| crystal | symmetry | case | method | remark | result | experiment |
|---|---|---|---|---|---|---|
| MgNiAl4O8 | R3m | - | r2SCAN+U | - | electron mass m* in the basal (ab) plane 0.42 m₀; conduction-band effective mass along c 0.38 m₀ | - |
| a-(SnO2)0.593(In2O3)0.235(GeO2)0.173 | - | - | r2SCAN with HSE06's shift | a learned potential made the glass | index of refraction (n) for 633 nm light 2.041 | - |
| AgNiRh2Co2 | Amm2 | - | SevenNet-0 (machine-learned potential) | - | bulk modulus B 196 GPa | - |
| NpNaCsBr6 | P-31c | - | r2SCAN+rVV10 | - | calculated minimum direct band gap 1.73 eV; calculated band-gap energy (incl. SOC) 1.54 eV | - |
| BaGe2P2 | P42mc | 600 K | r2SCAN | - | κL 1.1 W/mK; kL (no isotope scattering) 1.1 W/mK; lattice thermal conductivity κL for 100 nm grains 0.80 W/mK; lattice thermal diffusivity αL 0.69 mm²/s; CV/V 1.62 MJ/(m³ K); heat-capacity-weighted anharmonic phonon linewidth as a percentage of frequency 4.0 | - |
| InCuTe2 | I-42d | -1% (001) biaxial strain | PBEsol+D3(BJ) | - | calculated band gap Eg 0.1 eV | unstrained InCuTe2 (I-42d): band gap 0.95 eV |
| YZrIn2 | P4/mmm | - | r2SCAN | - | yttrium electric field gradient (Vzz) -0.18 ×10²¹ V/m²; EFG asymmetry parameter η at the Y site 0.00; zirconium electric field gradient (Vzz) 4.89 ×10²¹ V/m²; EFG asymmetry parameter η at the Zr site 0.00; unsigned quadrupole coupling constant (QCC) of Zr 20.8 MHz; Zr NQR frequency ν_NQR (highest line) 6.24 MHz | - |
| Ge2ON2 | Cmc21 | holes | r2SCAN+SOC | - | S at carrier concentration 1e+18 cm⁻³ and T = 600 K 774 uV/K; S at carrier concentration 1e+19 cm⁻³ and T = 600 K 576 uV/K; S at carrier concentration 1e+20 cm⁻³ and T = 600 K 380 uV/K; S at carrier concentration 1e+21 cm⁻³ and T = 600 K 199 uV/K | - |
| BaCu6Ge2 | P4/mmm | - | r2SCAN | - | formation energy per atom -0.1 eV per atom | - |
| Hf5B6 | Cmmm | - | r2SCAN | - | average atomic basin volume of hafnium from Bader analysis 13.4 Å^3; average atomic basin volume of boron from Bader analysis 11.0 Å^3 | - |
| Cd3Ag2P10 | R3m | vacant Cd site (VCd), in the growth environment that most promotes this defect | r2SCAN with HSE06 band edges | further charges may be stable | charge-state 0 formation energy (EF at the VB maximum) 1.53 eV; charge-state -1 formation energy (EF at the VB maximum) 2.42 eV; charge-state -2 formation energy (EF at the VB maximum) 3.26 eV | - |
| IrLa2Sr | R-3m | - | r2SCAN | - | ε′(633 nm) -5.5; optical dielectric constant (imaginary part, 633 nm) 6.9 | - |